First-principles data

AlB2-type VB2 (P6/mmm)
functional: rMS-RPBEl
theoretical electronic band gap: 0.00 eV
experimental value: band gap = 0 eV (a metal, no gap)

In3GaAs4 (P3m1)
functional: r2SCAN+rVV10
theoretical electronic band gap: 0.00 eV
experimental value: In3GaAs4 (alloy, F-43m): band gap = 0.57 eV (13 K, photoluminescence)

ZnAlAsS (Cc)
functional: HSE
theoretical electronic band gap: 2.79 eV

CdZn3S4 (I-42m)
functional: HSE
theoretical electronic band gap: 2.99 eV
experimental value: Cd0.25Zn0.75S (alloy, P63mc): band gap = 3.2 eV (film, optical absorption)

GaBN2 (P3m1)
functional: GW (G0W0@r2SCAN)
theoretical electronic band gap: 4.98 eV

La2NiPd3Sb4 (P-4m2)
functional: HSE
theoretical electronic band gap: 0.00 eV

Bi2O2Te (I4/mmm)
functional: HSE
theoretical electronic band gap: 0.35 eV

CsRbTiBr6 (P312)
functional: HSE
theoretical electronic band gap: 2.89 eV

InSbTe3 (R3m)
functional: HSE
remark: without spin-orbit coupling
theoretical electronic band gap: 0.15 eV

CoNi5 (P4/mmm)
functional: PBEsol+DMFT
theoretical electronic band gap: 0.00 eV

(100)-oriented TaIr surface (Pmma), film thickness 20.6 Å
functional: HSE
theoretical electronic band gap: 0.00 eV

Ni2Ge (P63/mmc)
functional: optB88-vdW
theoretical electronic band gap: 0.00 eV